crystal	space group	system	method	remark	result	experiment
BeSnS2	P3m1	-	GGA-PBEsol	-	computed bandgap 0.6 eV	-
Tl2AgCuTe2	#11	-	r²SCAN+rVV10	-	mean atomic volume 26 Å³/atom	-
BaTmCuFeO5	#99	-	r²SCAN	4f levels left out	computed smallest direct gap 1.01 eV	-
BT2	#35	-	r²SCAN	-	formation enthalpy -3.3 eV per atom	-
TaNbSi2	#187	-	GGA-PBEsol	doubtful: the cell is unstable against strain in DFT	single-crystal elastic constant C11 151.6 GPa; single-crystal elastic constant C12 172.1 GPa; single-crystal elastic constant C13 18.83 GPa; single-crystal elastic constant C33 421.3 GPa; single-crystal elastic constant C44 19.76 GPa	-
LiMg3GaO5	#12	-	HSE	-	formation enthalpy -2.5 eV per atom	-
CuMnCl4	#14	double counting: fixed, kelvin: 600	PBEsol+DMFT at 600 K with a fixed double counting	-	spectral weight on magnetic ions normalised to the total at the poorer edge of the DMFT energy gap, assigned 0 if there is no gap or a broad band sets it 17 %	-
3R-calcium disilicide	#166	-	GGA-PBE	-	formation enthalpy -0.4 eV per atom	CaSi2 (C12, R-3m): formation enthalpy = -151 kJ/mol, or -0.522 eV/atom (298 K)
WSSe	#164	ultrathin sheet, 2 layers	PBE+D3(BJ)	-	cleaving energy 0.6 J m-2	-
BN	P-6m2	-	HSE	-	computed bandgap 5.7 eV	optical gap = 6.04 eV (deep-UV cryogenic micro-photoluminescence of the exciton)
D022 tantalum trialuminide	#139	-	GGA-PBE	-	mean atomic volume 16 Å³/atom	volume = 15.75 Å³/atom (293 K, diffraction)
RaSr2Ca	#225	-	linear response in PBEsol	-	electron-phonon coupling constant 0.20	-